Calculated properties

With r2SCAN+rVV10, we obtain for the barium iridium gold nitride Ba$_2$IrAuN in P4/mmm a states at Fermi level with spin-orbit coupling of 0.37 per eV per atom. With r2SCAN meta-GGA, we obtain for the cobalt nickel phosphide CoNiP in Pnma a field gradient Vzz (Co) of -2.02 ×10²¹ V/m², a field gradient's asymmetry (Co) of 0.01, a quadrupole coupling size (Co) of 20.5 MHz, a highest NQR line (Co) of 4.39 MHz, a field gradient Vzz (Ni) of 1.18 ×10²¹ V/m² and a field gradient's asymmetry (Ni) of 0.73. Calculations on CaH$_2$F$_4$ in Fddd with r2SCAN meta-GGA yield a transverse speed of sound in a polycrystal of 3.094 km/s and an elastic Debye temperature of 470.7 K. Calculations on the Ca-Mg-Rh compound Ca$_2$MgRh$_2$ in P4/mbm with r2SCAN meta-GGA (remark: metallic, and in good metals electrons carry most of the heat) yield a bulk over shear modulus of 2.07, a longitudinal sound speed of 4.68 km/s, a transverse sound speed of 2.54 km/s, a mean sound speed of 2.83 km/s, a Debye temperature of 305 K and a minimum lattice thermal conductivity of 0.71 W/(m K). Calculations on silver hexathiohypodiphosphate in Imm2 with HSEsol yield a volume of 21 Å³ per atom. Experiment gives Ag2PS3 (P212121) a volume of 20.21 Å³/atom (diffraction). Calculations on Ba2CaMoO6 in Fm-3m with r2SCAN meta-GGA yield a theoretical band gap of 2.5 eV. Calculations on a (10-10)-oriented α-Zr$_2$N$_2$S surface (a half-occupied layer of S termination above ZrN) with r2SCAN meta-GGA yield an outer atoms move out from slab middle (S) of 0.41 Å. With r2SCAN meta-GGA, we obtain for CaHf5TiTaCo7Sb8 in R3m a magnetic moment of 0.0 μB per atom. Calculations on the silver indium gallium selenide Ag$_2$InGaSe$_4$ in I-4 (start: r²SCAN, carriers: electrons) with G0W0@r2SCAN yield an electron mass by G0W0, in the lightest direction of 0.11 mₑ, an electron mass by G0W0, in the heaviest direction of 0.11 mₑ, an assured density-of-states mass of the electrons by G0W0 of 0.11 mₑ, a complexity factor of the electrons by G0W0 of 0.9 and an assured complexity factor of the electrons by G0W0 of 0.9. With r2SCAN+rVV10, we obtain for Ga$_2$Po$_5$ in I4/m an energy above hull of 0.0 meV/atom, a cohesive energy of 2.78 eV/atom, a density of 8.26 g/cm³ and a formation energy with spin-orbit coupling of -0.097 eV/atom. With HSE06 hybrid DFT, we obtain for the rubidium silver sulfide RbAg$_3$S$_2$ in C2/m a theoretical band gap of 1.1 eV. Calculations on SiCl$_3$ in R-3 (at a pressure of 2 GPa) with optPBE-vdW yield a lowest optical phonon at the zone centre (negative if imaginary) of 48.22 cm⁻¹. With DFT (PBEsol), we obtain for the yttrium tungsten nitride Y$_2$WN$_4$ in Fddd (remark: doubtful) a mean electronic relative permittivity of 7.027 and a long-wavelength refractive index (mean over directions) of 2.651. Calculations on a (001) slab of tantalum gallium nitride Ta$_3$Ga$_2$N in P4$_1$32 (5.2 Å thick) with r2SCAN+rVV10 yield a density of states within about 0.2 eV of the Fermi level of 0.588 states/eV per atom. With HSE06 hybrid DFT, we obtain for a Te vacancy in Sn$_2$As$_2$Te$_5$ in P-3m1 (2d site at (1/3, 2/3, 0.42)) (remark: further charges may be stable) a transition level above valence band (+2/0) of 0.15 eV and a transition level below conduction band (+2/0) of 0.15 eV. Calculations on silver gallium telluride in R3m (at T = 300 K) with r2SCAN+rVV10 yield a median free path (heat carriers) of 12 nm, a median speed (heat carriers) of 1.4 km/s and a median lifetime (heat carriers) of 7.8 ps. With r2SCAN+rVV10, we obtain for amorphous As29Ge18Se35S18 (remark: a learned potential made the glass) a density of 3.961 g/cm³, a Young's modulus of 17.736 GPa, a mean coordination of 2.650, a mean bond length of 2.378 Å and a formation energy of -0.112 eV/atom. Calculations on Na4Al3Ge3O12Cl in P-43n with HSE06 hybrid DFT yield a theoretical least direct gap of 6.00 eV and a theoretical band gap with spin-orbit coupling of 6.00 eV. With r2SCAN meta-GGA, we obtain for C14 SrMg$_2$ in P6$_3$/mmc a root mean square Fermi speed of 0.50 ×10⁶ m/s, a states of both spins at Fermi level of 0.61 per eV per atom, an electron phonon coupling lambda of 0.24, a transport electron phonon coupling of 0.24, a phonon energy below which half of the transport coupling lies of 18 meV and a phonon energy below which half of the resistivity at 77 K lies of 15 meV. With DFT-LDA, we obtain for silicon tetrafluoride in I-43m (remark: without LO-TO splitting) a highest zone-center phonon of 934 cm⁻¹. With r2SCAN+U, we obtain for VPO$_4$·H$_2$O in C2/c a mean Bader charge (V) of 2.04 e, a mean Bader charge (H) of 0.66 e, a mean Bader charge (P) of 3.89 e and a mean Bader charge (O) of -1.45 e. Calculations on Sc5Co4Au in P4/mmm with r2SCAN meta-GGA yield a states at the Fermi level per eV per atom of its element (Sc 3d) of 0.31, a states at the Fermi level per eV per atom of its element (Co 3d) of 0.13 and a states at the Fermi level per eV per atom of its element (Au 5d) of 0.062. With r2SCAN meta-GGA, we obtain for a (20-1)-oriented monoclinic Nb$_{12}$O$_{29}$ surface (O (out of NbO) termination above Nb (out of NbO$_2$), 2 O (out of NbO$_2$), Nb (out of NbO) and 2 O) a work function of 3.5 eV. With r2SCAN meta-GGA, we obtain for Sc6CuZn5 in Cmmm a resistivity times mean free path along worst axis of 12.3 ×10⁻¹⁶ Ω m².